Calculated properties

| Formula | Symmetry | System | Functional | Remark | Result | observed |
|---|---|---|---|---|---|---|
| ZnCu2SiTe2S2 | C2 | - | an optimally tuned hybrid (PBE-based) | - | tuned short-range Fock exchange fraction α 26.4 %; mean-square spread of the Wannier orbital chosen for optimal tuning 0.76 Å² | - |
| ZnMo6Si | Pm-3 | - | rev-vdW-DF2 | - | calculated band-gap energy 0.00 eV | - |
| Cr3TeBr7 | P3m1 | - | HSE06 hybrid DFT | - | calculated band-gap energy 2.29 eV | - |
| C11H9ClN4OS2 | P-1 | - | r2SCAN+rVV10 | - | average Bader volume of C 9.6 Å3; average Bader volume of H 5.6 Å3; average Bader volume of O 16.9 Å3; average Bader volume of N 14.0 Å3; average Bader volume of S 26.0 Å3; average Bader volume of Cl 31.2 Å3 | - |
| Sn3AlZr5 | P6_3/mcm | - | r2SCAN meta-GGA | - | electronic density of states at the Fermi level N(EF) 0.64 per eV per atom | - |
| SrRu2Pb2 | I4/mmm | on the lattice of SrRu2Ge2 | PBEsol+DMFT | - | largest screened d-shell local moment in the paramagnetic phase 0.093 μB; maximum instantaneous local moment of a d shell 1.410 μB; quasiparticle mass renormalization 1.152 | - |
| nickel disulphide (NiS2) | Fd-3m | - | r2SCAN+rVV10 | - | mean atomic volume 16.9 Å³/atom | NiS2 (Pa-3): volume 15.32 Å³/atom (295 K, diffraction) |
| Li4TaNb3O12 | R3 | neutral Ta vacancy, Ta-rich | r2SCAN meta-GGA | - | unrelaxed defect formation energy 20.38 eV; change in total magnetization 1 μB | - |
| Mg2CaBaGe2 | P-3m1 | 300 K | r2SCAN meta-GGA | metallic, and in good metals electrons carry most of the heat; the lattice part leaves out scattering by electrons, so may be too high | lattice contribution to the thermal conductivity along a within one grain of size 100 nm 1.1 W m-1 K-1; b-axis lattice thermal conductivity of a single 100 nm grain 1.1 W m-1 K-1; lattice thermal conductivity along the c axis within a single 100 nm grain 0.59 W m-1 K-1 | - |
| La6OsO12 | R-3 | - | r2SCAN meta-GGA | - | E above hull 3 meV atom⁻¹; cohesion energy 6.67 eV atom⁻¹; density 6.63 g/cm3; heat of formation with spin-orbit effects included -3.210 eV atom⁻¹ | - |
| Hf2CTe | P6_3/mmc | - | r2SCAN meta-GGA | - | formation energy -0.94 eV atom⁻¹ | - |
| AgLa3O6 | P2/m | conduction electrons | r2SCAN with spin–orbit coupling | - | S at carrier concentration 1e+18 cm⁻³ and T = 900 K -714 uV/K; S at carrier concentration 1e+19 cm⁻³ and T = 900 K -522 uV/K; S at carrier concentration 1e+20 cm⁻³ and T = 900 K -323 uV/K; S at carrier concentration 1e+21 cm⁻³ and T = 900 K -128 uV/K | - |
| Bi2GeSe5 | Pm | - | r2SCAN+rVV10 | - | calculated smallest direct band-gap energy Eg,dir 0.48 eV | - |
| LiSr2AgO4 | P4/mmm | - | optB86b-vdW | - | formation energy -2.05 eV atom⁻¹ | - |
| C8H12Cd2O11 | P-1 | - | r2SCAN+rVV10 | - | electron band mass 7.00 m_0 | - |
| CdCl2-type nickel(IV) oxide | - | 300 K | r2SCAN+U+rVV10 | - | median group velocity of heat-carrying phonons along the direction of lowest thermal conductivity 1.8 km/s; median heat-carrier lifetime in the least thermally conductive direction 33 ps | - |